{"compound": "RbNbS3", "space_group": "Cmc21", "method": "r2SCAN+rVV10", "me* [m0]": 0.98}
{"compound": "Fm3̄m HfN(100) with a Pnma PdGe(111) overlayer", "method": "r2SCAN+rVV10", "work of separation (WoS) [J/m^2]": 2.27, "closest atomic contact across the interface [Å]": 2.15, "Φ(PdGe) − Φ(HfN) [eV]": 2.35}
{"compound": "Mg₂GeSiN₄", "space_group": "Pmn2₁", "method": "r2SCAN", "Δa/a (%) per 1% ΔV/V": 0.33, "percent change in lattice parameter b per 1% change in volume": 0.32, "percent expansion of the c axis for 1% volume expansion": 0.35}
{"compound": "Cr3Si-type Nb₃Rh", "system": "tungsten on the niobium site, dopant: W, 8.33%", "method": "PBEsol", "electronic DOS in a window of about ±0.4 eV centered on the Fermi energy [states/eV per atom]": 0.935}
{"compound": "Cu₂MgAsSe₄", "space_group": "I4̄2m", "method": "r2SCAN", "ε″ (interband, 0.5 eV)": 3.3, "ε″ (interband, 0.75 eV)": 6.2, "ε″ (interband, 1 eV)": 6.9, "ε″ (interband, 1.25 eV)": 4.4, "ε″ (interband, 1.5 eV)": 4.7, "ε″ (interband, 2 eV)": 5.8}
{"compound": "ZnSbAsO6", "space_group": "P-31c", "system": "(10-13) surface, ending in half a plane of O over SbO2, Zn, SbO2, 2 O and O, from the bulk band edges", "method": "r2SCAN", "surface IP [eV]": 8.10}
{"compound": "dysprosium vanadate", "space_group": "I4₁/amd", "system": "holes", "method": "HSE06", "thermoelectric power (TEP) at 300 K with doping of 1e+18 per cubic centimetre [μV K⁻¹]": 717, "thermoelectric power (TEP) at 300 K with doping of 1e+19 per cubic centimetre [μV K⁻¹]": 519, "thermoelectric power (TEP) at 300 K with doping of 1e+20 per cubic centimetre [μV K⁻¹]": 323, "thermoelectric power (TEP) at 300 K with doping of 1e+21 per cubic centimetre [μV K⁻¹]": 147}
{"compound": "stronadelphite (strontium fluorapatite)", "system": "neutral strontium-site vacancy, 4f site at (1/3, 2/3, -0.0), Sr-rich limit", "method": "r2SCAN", "formation energy without structural relaxation [eV]": 11.82, "Δμ_tot [μB]": 2}
{"compound": "Na4Al3Si3O12I", "space_group": "P-43n", "method": "r2SCAN", "volume per atom [Å³/atom]": 15.9, "observed": "volume 16.02 Å³/atom (293 K, diffraction)"}
{"compound": "NdPt₂B (101̄1) surface", "space_group": "P6₂22", "system": "terminated by Nd over NdPt and, on the other side, terminated by NdPt over Pt", "method": "r2SCAN", "γ_avg [J/m^2]": 1.62, "average tensile surface stress (τ11 + τ22)/2 [N/m]": 1.8}
{"compound": "BaMg₂P₂O₈", "space_group": "P3̄", "method": "r2SCAN", "E_f [eV per atom]": -3.00}
{"compound": "Fm3̄m Mg₂Sn(111)/Aea2 Si₂CN₄(100) stack", "method": "r2SCAN+rVV10 with HSE06 band edges", "valence-band edge of Mg₂Sn above that of Si₂CN₄ [eV]": 2.99, "conduction-band edge of Mg₂Sn above that of Si₂CN₄ [eV]": -2.74}
{"compound": "MoPd2Pt3", "space_group": "Cmmm", "method": "r2SCAN", "magnitude of e²qQ/h at the Pd site [MHz]": 72.2, "max. NQR freq. (Pd) [MHz]": 20.6}
{"compound": "Pb5SSe3Te", "space_group": "I4mm", "system": "(100) surface, 4.3 Å film", "method": "PBEsol", "surface energy per unit area [J/m^2]": 0.25}
{"compound": "cubic perovskite BaNbO₃ (210) surface", "method": "r2SCAN", "surface energy per unit area [J/m^2]": 1.46}
{"compound": "Ta₆Ru₅Pt", "space_group": "Immm", "method": "r2SCAN", "density of states at the Fermi level with spin-orbit coupling [per eV per atom]": 0.81, "atomisation energy per atom including spin-orbit effects [eV per atom]": 7.12}
{"compound": "GeSi₅", "space_group": "Imm2", "system": "-2.25% axial strain along [010] at fixed cross-section", "method": "TASK", "theoretical minimum direct band gap [eV]": 1.475}
{"compound": "Tl₂Rh₂US₆", "space_group": "C2/m", "method": "r2SCAN", "E_above_hull [meV atom⁻¹]": 30, "atomization energy per atom [eV per atom]": 4.38, "density ρ [g/cm³]": 6.80, "SOC-corrected formation energy [eV per atom]": -0.880}
{"compound": "Rb2Rh3S4", "space_group": "Fmmm", "method": "r2SCAN", "bandgap pressure coefficient αP [meV/GPa]": -30.9, "theoretical dE_g/d ln V [eV]": 0.70, "theoretical volume deformation potential of the minimum direct band gap [eV]": 0.92, "d ln M/d ln V": 0.04, "modulus of hydrostatic compression [GPa]": 22.6}
{"compound": "Mg3(AsO4)2", "space_group": "P21/c", "system": "electrons", "method": "r2SCAN + SOC", "thermoelectric power (TEP) at 900 K with doping of 1e+18 per cubic centimetre [μV K⁻¹]": -538, "thermoelectric power (TEP) at 900 K with doping of 1e+19 per cubic centimetre [μV K⁻¹]": -341, "thermoelectric power (TEP) at 900 K with doping of 1e+20 per cubic centimetre [μV K⁻¹]": -159}
{"compound": "Cu₄Au₃Al₂", "space_group": "P1̄", "method": "r2SCAN", "remark": "metallic, and in good metals electrons carry most of the heat", "ratio of bulk modulus to shear modulus": 4.52, "longitudinal sound velocity [km/s]": 4.07, "transverse speed of sound [km/s]": 1.68, "mean acoustic wave velocity [km/s]": 1.90, "Debye characteristic temperature [K]": 235, "lower limit of lattice thermal conductivity [W m⁻¹ K⁻¹]": 0.71}
{"compound": "copper tungsten selenide", "space_group": "I4̄2m", "system": "negative charge carriers (e⁻)", "method": "HSE06 + SOC", "maximum power factor divided by relaxation time at 300 K [×10¹⁰ W/(m K² s)]": 16, "maximum power factor divided by relaxation time at 600 K [×10¹⁰ W/(m K² s)]": 32, "maximum power factor divided by relaxation time at 900 K [×10¹⁰ W/(m K² s)]": 37}
{"compound": "GeSbS", "space_group": "Pnna", "system": "holes", "method": "HSE06 + SOC", "thermoelectric power (TEP) at 900 K with doping of 1e+18 per cubic centimetre [μV K⁻¹]": 766, "thermoelectric power (TEP) at 900 K with doping of 1e+19 per cubic centimetre [μV K⁻¹]": 568, "thermoelectric power (TEP) at 900 K with doping of 1e+20 per cubic centimetre [μV K⁻¹]": 370, "thermoelectric power (TEP) at 900 K with doping of 1e+21 per cubic centimetre [μV K⁻¹]": 177}
{"compound": "Cs₃Sm₂TbTe₆", "space_group": "C2/m", "method": "r2SCAN+rVV10 shifted to the HSE06 gap", "zero-frequency electronic refractive index": 2.48, "clamped-ion dielectric permittivity ε(∞)": 6.15, "refractive index n (λ = 589 nm)": 2.79, "birefringence in the long-wavelength limit": 0.123, "birefringence at a wavelength of 589 nm": 0.238, "photon energy at which the direct absorption coefficient reaches 1 μm⁻¹ [eV]": 2.69}
{"compound": "MgZnPtO₄", "space_group": "Imma", "method": "r2SCAN", "E_f [eV per atom]": -1.65}
{"compound": "Sr₂La₂CuMnO₈", "space_group": "P4/mmm", "method": "r2SCAN+U", "net spin moment [μB per atom]": 0.00}
{"compound": "Sr₂V₃O₉", "space_group": "P2₁/c", "method": "r2SCAN+U", "shear modulus G [GPa]": 39.8, "elastic modulus [GPa]": 104, "lateral contraction ratio ν": 0.31, "density ρ [g/cm³]": 4.23, "modulus of hydrostatic compression [GPa]": 86.8, "universal anisotropic index": 1.0}
{"compound": "Ca₁₁Mn₂N₁₀", "space_group": "Cm", "method": "r2SCAN", "effective valence band density of states (300 K) [cm⁻³]": 1.2e+20, "splitting between the top valence band and the next same-spin band [eV]": 0.09, "ΔE to VB top of opposite spin [eV]": 0.31}
{"compound": "Mn₂FeRh", "space_group": "I4̄m2", "method": "r2SCAN", "local magnetic moment on Fe [μB]": 3.08, "local magnetic moment on Rh [μB]": 0.35}
{"compound": "Cs₂MoBr₅I", "space_group": "I4mm", "system": "(001) in-plane biaxial strain of -2.25%, no out-of-plane cell relaxation", "method": "HSE06", "net spin moment [μB per atom]": 0.22}
{"compound": "Cd₂Sn₂AsP₃", "space_group": "C2", "system": "holes", "method": "r2SCAN + SOC", "remark": "The undoped crystal's own electrons and holes change the coefficient by 10 μV/K or more up to 10¹⁸ per cm³ at 900 K, and the second set's often at heavier doping and lower temperature too. Those values hang on the gap, and on giving electrons and holes the same relaxation time. r2SCAN usually makes a gap too narrow. HSE06 gives these bands a gap of 0.99 eV", "thermoelectric power (TEP) at 600 K with doping of 1e+18 per cubic centimetre [μV K⁻¹]": 581, "thermoelectric power (TEP) at 600 K with doping of 1e+19 per cubic centimetre [μV K⁻¹]": 391, "thermoelectric power (TEP) at 600 K with doping of 1e+20 per cubic centimetre [μV K⁻¹]": 218, "thermoelectric power (TEP) at 600 K with doping of 1e+21 per cubic centimetre [μV K⁻¹]": 90}
{"compound": "RbPaNpO₆", "space_group": "Imma", "method": "r2SCAN", "neptunium 6d occupation number per atom": 1.6, "Np 6d-band center vs. VBM (occupied states) [eV]": -3.54, "neptunium 5f occupation number per atom": 3.6, "Np 5f-band center vs. VBM (occupied states) [eV]": -1.63, "oxygen 2p occupation number per atom": 4.5, "O 2p-band center vs. VBM (occupied states) [eV]": -2.40}